compound, space group, case, functional, remark, result, lab value
CaRu5Zr4, "P4/mmm, No. 123", -, r²SCAN, -, C11 309 GPa; C12 93.1 GPa; C13 74.2 GPa; C33 258 GPa; C44 55.8 GPa; C66 66.4 GPa, -
BaMo4O8(PO4)2, I-42m, "N on O's site, site 8i at 0.13 0.13 0.59, in the growth that favours it most", r²SCAN with HSE06 band edges, -, ΔE_f(q = +1) with the Fermi energy at the VBM 1.28 eV; ΔE_f(q = 0) with the Fermi energy at the VBM 1.95 eV; ΔE_f(q = -1) with the Fermi energy at the VBM 3.93 eV, -
tungsten diphosphide (WP2), "Cmc21, No. 36", "lead substituting for tungsten, 1 out of 12", PBEsol, -, average DOS within approximately ±0.4 eV of the Fermi level 0.271 states/eV per atom, -
Cs3Sc2Te6Tm, "C2/m, No. 12", -, r²SCAN+rVV10, 4f levels left out, distance to the convex hull 4 meV/atom; D_calc 5.44 g/cm³; spin-orbit-corrected formation energy per atom -1.518 eV/atom, -
BaCrMoO6, Cm, on the lattice of CaCrMoO6, PBEsol+DMFT, -, largest long-lived d-shell local moment in the paramagnetic state 1.825 μ_B; instantaneous d-shell moment (maximum over sites) 2.257 μ_B, -
L10 CoPt, P4/mmm, +1.5% biaxial strain in the (001) plane, LDA, -, average DOS within approximately ±0.2 eV of the Fermi level 1.203 states/eV per atom; mean Fermi speed 3.793 10⁵ m/s; spin polarisation in the vicinity of the Fermi level -54.32 %; max. atomic spin moment m_s 1.742 μ_B; orbital contribution to the magnetic moment of the most magnetic element 0.091 μ_B; strain energy 7.355 meV/atom, "CoPt (P4/mmm): ordered moment = 1.7 μB (for Co, on a powder)"
ScAl3N4, P3m1, -, HSE06, -, V/N 10.9 Å³ per atom, -
Fe2Pt8Au, C2/m, -, r²SCAN, -, Fe local moment 3.49 μ_B; Au local moment 0.06 μ_B, -
IrRhSb2TaY(013), "I212121, No. 24", -, r²SCAN, may be polar, E_surf 1.72 J m⁻², -
Au2CoZn5, "I4/mmm, No. 139", -, r²SCAN, "metallic, and in good metals electrons carry most of the heat", Pugh's ratio B/G 3.39; P-wave velocity V_P 3.92 km s⁻¹; shear sound velocity 1.80 km s⁻¹; Debye velocity 2.03 km s⁻¹; characteristic Debye temperature Θ 249 K; lower limit of lattice thermal conductivity 0.71 W/m-K, -
Al6Ru, "Cmcm, No. 63", -, HSE06, -, average DOS within approximately ±0.4 eV of the Fermi level 0.222 states/eV per atom, -
"B6O(01-12) with a LaPt2(110) overlayer, lattice match 2", -, -, r²SCAN+rVV10, this method failed a lab check: work of separation, interfacial work of separation 2.78 J m⁻², -
KBiSe2, R-3m, -, HSE06 + spin-orbit coupling, -, undoped thermopower at 900 K with ∇T along a -409 uV/K; Seebeck tensor component S_cc at 900 K without doping -376 uV/K, -
AlCrCu2O4, "C2/m, No. 12", -, PBEsol, -, incompressibility 175 GPa, -
Mo2S5SeTa, "P3m1, No. 156", -, rVV10, -, wavenumber of the lowest-lying optical phonon at the Brillouin zone centre (negative if imaginary) 21.11 1/cm, -
Cu2F7NaRb2, "I4/mmm, No. 139", -, r²SCAN, -, V/N 14.6 Å³ per atom, -
Bi2S2.25Se0.75, Pnma, random alloy, HSE06, -, theoretical bandgap energy 1.86 eV, -
tribarium tungstate (Ba3WO6), "P21/c, No. 14", -, optB86b-vdW, doubtful: it includes the strain energy of another functional's geometry, heat of formation -2.91 eV/atom, -
FS2SbSr, "P-1, No. 2", "strontium-on-antimony antisite defect, atomic position 2i: 0.27, 0.6, 0.63", r²SCAN+rVV10 with HSE06 band edges, -, "zero-phonon line energy E_ZPL for capture of an electron by the defect with charge 0 1.12 eV; lattice relaxation energy for electron capture by the 0 charge state 1.09 eV; mean phonon energy E_ph for capture of an electron by the 0 charge state 20 meV; HR factor S, lower limit (e⁻ capture, charge state 0) 54.8; classical barrier for nonradiative electron capture in the 0 charge state 0.00 eV", -
K2Pt, "Fm-3m, No. 225", -, r²SCAN, -, highest polar LO phonon frequency 122 1/cm, -
CuGaNiPt, "F-43m, No. 216", -, r²SCAN, -, D(E_F) 0.52 per eV per atom, -
O24P6Ta3Ti, "P1, No. 1", -, HSE06, -, electronic dielectric constant 2.94; refractive index n 1.71; linear birefringence 0.028; sub-gap reflectivity R 0.069; α_el 45.4 Å³ per formula unit, -
BaO6PtTe(0001), "P312, No. 149", "top layer a half-occupied layer of Ba, then 3 O, from the bulk band edges", r²SCAN, -, conduction band minimum below the vacuum level 0.69 eV, -
L21 Ag2InPr, -, -, r²SCAN, -, shortest Ag–In distance 3.09 Å; shortest Pr–Ag distance 3.09 Å, -
Cd2Pd3, "I4/mmm, No. 139", -, PET-OMat-S (machine-learned potential), -, wavenumber of the lowest-lying optical phonon at the Brillouin zone centre (negative if imaginary) 85.02 1/cm, -
Cd4SeTe3(210), "P-43m, No. 215", "top layer a half-occupied layer of TeSe, then Cd", r²SCAN+rVV10, -, energy of filled surface states above the top of the valence band 0.79 eV; azimuthally averaged tensile surface stress 0.2 N/m, -
MoS2 homobilayer, -, -, r²SCAN+rVV10, this method failed a lab check: work of separation, work of adhesion 0.346 J m⁻², -
full-Heusler AlCo2Fe, -, -2% biaxial strain parallel to (001), r²SCAN, -, D_calc 7.495 g/cm³; mean nearest-neighbour distance 2.436 Å; minimum distance from Al to its nearest neighbors 2.436 Å; maximum distance from Al to its first-shell neighbors 2.436 Å; perpendicular strain ε_⊥ along the (001) normal 2.197 %, -
Cu2NiO6Te(110), "I212121, No. 24", -, r²SCAN+U, -, E_surf 0.96 J m⁻², -
Al5As3S3, "Pmm2, No. 25", calculated at 300 K, r²SCAN, -, median free path of the heat carriers 210 nm; median group velocity of heat-carrying phonons 2.8 km s⁻¹; median phonon scattering time for heat-carrying modes 62 ps, -
TcBr4, P2/c, -, r²SCAN+rVV10, -, conduction-band density-of-states effective mass 4.1 m_e; N_c at 300 K 2.1e+20 cm⁻³; CB1–CB2 separation within the CBM spin channel 0.00 eV; effective hole mass 4.2 m_e; m_h* (DOS) 6.9 m_e; valence-band effective DOS at 300 K 4.6e+20 cm⁻³, -
vacancy-ordered double perovskite cesium tellurium bromide, -, -, r²SCAN+rVV10, -, conduction-band density-of-states effective mass 1.1 m_e; N_c at 300 K 2.8e+19 cm⁻³; energy difference between the first and second conduction bands 1.06 eV; effective hole mass 1.8 m_e; m_h* (DOS) 7.0 m_e; valence-band effective DOS at 300 K 4.6e+20 cm⁻³, -